Lattice constant c: theory against experiment

NaUF6 (R-3). Experiment gives 15.746 Å (single crystal, 100 K, single-crystal X-ray diffraction). Calculations give 7.741 Å with DFT-PBEsol.

AlPt5P (P4/mmm). Experiment gives 6.806 Å (tetragonal 1-5-1 layered structure, 300 K, synchrotron powder XRD) and 6.818 Å (tetragonal). Calculations give 6.87 Å with DFT-PBE, 6.828 Å with DFT-r2SCAN and 6.793 Å with DFT-PBEsol.

YAl2Ge2 (P-3m1). Measurements give 6.699 Å (diffraction). Calculations give 6.66 Å with DFT-r2SCAN, 6.538 Å with DFT-PBEsol and 6.612 Å with DFT-PBE.

Sr2MnO4 (I4/mmm). Measurements give 12.43 Å (K2MgF4 type) and 12.496 Å (β, K2NiF4 type, data taken at 300 and 4.2 K, neutron powder diffraction). Calculations give 12.43 Å with DFT-PBEsol, 12.52 Å with DFT-r2SCAN, 12.3 Å with DFT (LDA) and 12.6 Å with DFT-PBE.

CsSbF6 (R-3). Experiment gives 8.261 Å (single crystal, single-crystal X-ray diffraction). Calculations give 7.738 Å with DFT (LDA), 8.077 Å with DFT-PBEsol and 8.36 Å with DFT-PBE.

MAX-phase Ti2GaC. Measurements give 13.312 Å (single crystal, X-ray diffraction) and 13.52 Å (MAX phase). Calculations give 13.3 Å with DFT-PBEsol and 13.36 Å with DFT-r2SCAN.

InSbNi2O6 (R3). Measurements give 14.017 Å (trigonal corundum-related Ni3TeO6 type, 295 K, hexagonal setting, X-ray powder diffraction) and 14.014 Å (ordered corundum derivative (Ni3TeO6 type), powder, hexagonal setting, quoted from earlier experiment). Calculations give 14.21 Å with PBE+U and 13.98 Å with DFT-PBEsol.

ZrS (P4/nmm). Measurements give 6.31 Å (diffraction). Calculations give 5.536 Å with DFT-PBE, 5.358 Å with DFT (LDA), 5.555 Å with DFT-r2SCAN and 5.405 Å with DFT-PBEsol.

LaNiIn (P-62m). In the lab it is 4.05 Å. Calculations give 4.092 Å with DFT-r2SCAN.

Ti3P-type Ta3Si. Experiment gives 5.17 Å (Ti3P type) and 5.175 Å (PTi3 type). Calculations give 5.191 Å with DFT-r2SCAN.

PrB4 (P4/mbm). Experiment gives 4.116 Å (tetragonal). Calculations give 4.037 Å with DFT-PBEsol.

hcp Li (P63/mmc). Experiment gives 5.093 Å (78 K, diffraction). Calculations give 4.996 Å with DFT-PBE and 4.989 Å with DFT-PBEsol.

hexagonal Laves phase NbCr2. Experiment gives 8.07 Å (MgZn2 type (C14)), 8.12 Å (experimental value quoted from Pearson's Handbook) and 8.11 Å (MgZn2 type). Calculations give 8.01 Å with DFT-r2SCAN, 8.066 Å with DFT-PBE and 7.994 Å with DFT-PBEsol.

BaNiS2 (P4/nmm). Experiment gives 8.912 Å (300 K, synchrotron powder XRD), 8.893 Å (tetragonal, single crystal) and 8.897 Å (tetragonal layered, edge-sharing NiS5 pyramids, single crystal, single-crystal x-ray diffraction). Calculations give 8.961 Å with DFT-PBE and 8.761 Å with DFT-PBEsol.

Na3Ca3AlSb4 (P63mc). Experiment gives 7.604 Å (200 K, diffraction). Calculations give 7.608 Å with DFT-r2SCAN.

YCo2B2 (I4/mmm). In the lab it is 9.358 Å (powder, X-ray diffraction), 9.346 Å (body-centred tetragonal, polycrystal, XRD Rietveld refinement), 9.353 Å (body-centred tetragonal) and 9.342 Å (298 K). Calculations give 9.267 Å with DFT-PBEsol, 9.422 Å with DFT-PBE and 9.424 Å with DFT-r2SCAN.